When inverse perovskite K3AuO (ε_biax = -1% in the (001) plane) is calculated with r2SCAN, the atomic volume is 28.1 Å3/atom. In the lab, unstrained K3AuO (Pm-3m) shows a volume of 28.78 Å³/atom (diffraction).
We ran r2SCAN on GdBO3 in P21/c, monoclinic and found that its crystal density is 5.91 g/cm³, its E_compound − E_competing phases is 32 meV atom⁻¹ and its cohesive energy of the solid is 7.02 eV atom⁻¹.
We ran PBEsol on YTe2 in P4/nmm, tetragonal and found that its electrical resistivity of a square nanowire 8 nm wide at 300 K is 45.0 μΩ cm.
We ran PBE on diamond cubic Si in Fd-3m (at 6 GPa) (remark: doubtful) and found that its average linear thermal expansion coefficient at 300 K is 1.100 ×10⁻⁶ K⁻¹. Experiment gives Si (Fd-3m) at ambient pressure a linear thermal expansion coefficient of 2.6 10⁻⁶/K (substrate).
We ran r2SCANh on CsAuCd in Imm2, orthorhombic and found that its atomic volume is 33.0 Å3/atom.
When D022 HfAl3 in I4/mmm is calculated with PBEsol, the intrinsic resistivity at 300 K is 9.8 μΩ cm.
When CsMgScSe3 in Cmcm is calculated with HSE06 under pressure (with r2SCAN+rVV10's cells and pressures), the change in the lowest direct HSE06 energy gap per unit volumetric strain is 1.00 eV.
When GaBAs2 in R3m (-1.5% uniaxial strain along [0001]) is calculated with AM05, the strain-induced change in total energy is 2.708 meV atom⁻¹ and the uniaxial tensile stress (negative in compression) is -3.204 GPa.
We ran r2SCAN+U on Sr2Ni2O5 in Pbam, orthorhombic and found that its heat of formation is -1.93 eV atom⁻¹.
We ran PBEsol on Zr3N2 in Immm, orthorhombic and found that its intrinsic resistivity at 300 K is 24.3 μΩ cm.
We ran HSE06 on Na4H3(OH) in R3m and found that its calculated band gap is 4.63 eV.
When argutite (GeO2) (ε_biax = +0.5% in the (001) plane) is calculated with PBEsol, the G_VRH is 131.4 GPa, the E_Hill is 328.7 GPa, the C11 is 280.0 GPa, the C12 is 156.4 GPa and the C13 is 160.8 GPa. Experimentally, unstrained GeO2 (P42/mnm) has a C13 of 187.4 GPa (single crystal, ultrasonics). Experimentally, unstrained GeO2 (rutile structure, P42/mnm) has a C11 of 337.2 GPa (298 K) and a C12 of 188.2 GPa (298 K). Experimentally, unstrained GeO2 (tetragonal, P42/mnm) has a shear modulus of 150 GPa (isotropic average) and a Young's modulus of 378 GPa.
We ran PBEsol on IrO2 in P42/mnm, tetragonal (ε_biax = +1.2% in the (001) plane) and found that its DOS near E_F (about ±0.2 eV) is 0.488 states/eV per atom, its direction-averaged Drude plasma frequency is 3.884 eV, its ħω_p,ab is 4.203 eV, its Drude plasma energy ħω_p along the c axis is 3.152 eV, its ⟨ρλ⟩ (orientational average) is 12.00 10⁻¹⁶ Ω m² and its ρλ perpendicular to the c-axis is 10.69 10⁻¹⁶ Ω m².
We ran r2SCAN+rVV10, for the best-conducting or the mean polarisation on Hg2SnF3 in R-3m, rhombohedral and found that its ħω_p of the lowest plasmon (most conductive polarisation or polarisation average) is 3.12 eV.
We ran HSE06 on NaBF4 in I-42m and found that its calculated band gap is 10.11 eV.
When Li2CrVO4 in C2/m, monoclinic (start: r²SCAN) is calculated with G₀W₀@r2SCAN, the r2SCAN+G0W0 band gap is 1.41 eV, the G0W0/r2SCAN lowest spin-allowed direct bandgap is 1.68 eV, the spin splitting of the conduction band edge (r2SCAN+G0W0) is 0.78 eV and the energy separation between the spin-up and spin-down valence band maxima in single-shot GW starting from r2SCAN is 1.01 eV.